Simulation summary

Calculations on hexagonal CsNbMo₂S₆ in P6̄2m, #189 with r2SCAN+rVV10 yield a bulk modulus of 47 GPa.
Calculations on M'-YTaO4 in P2/c with GGA-PBEsol yield a bulk modulus of 156 GPa.
With GGA-PBE, we obtain for hexagonal Mg₂Ga in P6̄2c, #190 a bulk modulus of 45 GPa.
Measurements on HgGa2S4 (I-4) find a bulk modulus of 48.1 GPa (defect chalcopyrite, powder, high-pressure experiment). Calculations on defect chalcopyrite HgGa2S4 in I-4 with PET-OMAD-S (machine-learned potential) yield a bulk modulus of 39 GPa.
Calculations on tetragonal Ru₂AlSi in P4/mmm, #123 (1 + 1 superlattice) with optB86b-vdW yield a bulk modulus of 239 GPa.
With GGA-PBE, we obtain for Mg4AgAu3 in Im-3m a bulk modulus of 78 GPa.
Calculations on orthorhombic GdCuGa in Pnma, #62 with r2SCAN meta-GGA yield a bulk modulus of 81 GPa.
With GGA-PBEsol, we obtain for rhombohedral ScInN₂ in R3̄m, #166 a bulk modulus of 196 GPa.
In experiments on Al2O3 (R-3c), the bulk modulus is 255 GPa. With r2SCAN meta-GGA, we obtain for Rh2O3(II)-type Al₂O₃ a bulk modulus of 256 GPa.
Experimentally, SnO2 (P42/mnm) has a bulk modulus of 205 GPa. With GGA-PBEsol, we obtain for rutile SnO2 in P42/mnm a bulk modulus of 191 GPa.
In experiments on NaH (Fm-3m), the bulk modulus is 19 GPa (NaCl). With r2SCAN meta-GGA, we obtain for rock-salt NaH a bulk modulus of 24 GPa.
Calculations on trigonal AlBPSb in P3m1, #156 with PET-MAD-S 1.6 (machine-learned potential) yield a bulk modulus of 87 GPa.
With GGA-PBE, we obtain for orthorhombic TmIrPt in Imma, #74 a bulk modulus of 189 GPa.
With r2SCAN meta-GGA, we obtain for rhombohedral LaTi(BO₃)₂ in R3̄, #148 a bulk modulus of 149 GPa.
Experimentally, K (Im-3m) has a bulk modulus of 3.2 GPa (isothermal). With DFT-LDA, we obtain for body-centered cubic K a bulk modulus of 8 GPa.
Calculations on trigonal Zr₂Sn₂S₇Se in P3m1, #156 with PBE+D3(BJ) yield a bulk modulus of 38 GPa.
Experiment gives Ti3Al (P63/mmc) a bulk modulus of 113 GPa. Calculations on L12 Ti3Al in Pm-3m with PET-OMAD-S (machine-learned potential) yield a bulk modulus of 104 GPa.
With GGA-PBEsol, we obtain for C11b Hf₂Cu a bulk modulus of 131 GPa.
Calculations on tetragonal Ni₂TlS₂ in I4/mmm, #139 with PET-OMAD-S (machine-learned potential) yield a bulk modulus of 56 GPa.
With r2SCAN+rVV10, we obtain for Yb3PbO in Pm-3m a bulk modulus of 70 GPa.
In experiments on Na (bcc, Im-3m) at ambient pressure, the bulk modulus is 6.815 GPa. Calculations on cubic Na in Im3̄m, #229 (at 6 GPa) with PET-OMAD-S (machine-learned potential) yield a bulk modulus of 25 GPa.
Measurements on BaWO4 (I41/a) find a bulk modulus of 52 GPa (scheelite, 300 K, powder x-ray diffraction under pressure). With GGA-PBEsol, we obtain for tetragonal BaWO₄ a bulk modulus of 63 GPa.
With r2SCAN+rVV10, we obtain for rhombohedral Be₂UO₅ in R3̄m, #166 a bulk modulus of 85 GPa.
With PET-OMat-S+D3(BJ) (machine-learned potential), we obtain for tetragonal GaAl₂P₂Sb in I4̄m2, #119 a bulk modulus of 71 GPa.
With r2SCAN meta-GGA, we obtain for rhombohedral BaPbF₆ in R3̄m, #166 a bulk modulus of 54 GPa.
Calculations on rhombohedral NaInO₂ in R3̄m, #166 (+2.4% biaxial strain in the (0001) plane) with GGA-PBEsol yield a bulk modulus of 85 GPa.
In the lab, unstrained GaSb (zincblende, F-43m) shows a bulk modulus of 56.3 GPa. Calculations on zinc-blende GaSb in F4̄3m, #216 (-3.6% biaxial strain in the (001) plane) with GGA-PBEsol yield a bulk modulus of 63 GPa.
Calculations on tetragonal AlBN₂ in P4̄m2, #115 (+3% biaxial strain in the (001) plane) with GGA-PBEsol yield a bulk modulus of 232 GPa.
Calculations on triclinic Cd₁₃Sb₁₀ in P1, #1 with r2SCAN+rVV10 yield a bulk modulus of 49 GPa.
Calculations on cubic La₄PTe₃ in Pm3̄m, #221 with DFT-LDA yield a bulk modulus of 71 GPa.
Calculations on rhombohedral BeZnS₂ in R3m, #160 with PET-OMAD-S (machine-learned potential) yield a bulk modulus of 84 GPa.
With r2SCAN meta-GGA, we obtain for rhombohedral ZrNi₃Au₂ in R3m, #160 a bulk modulus of 191 GPa.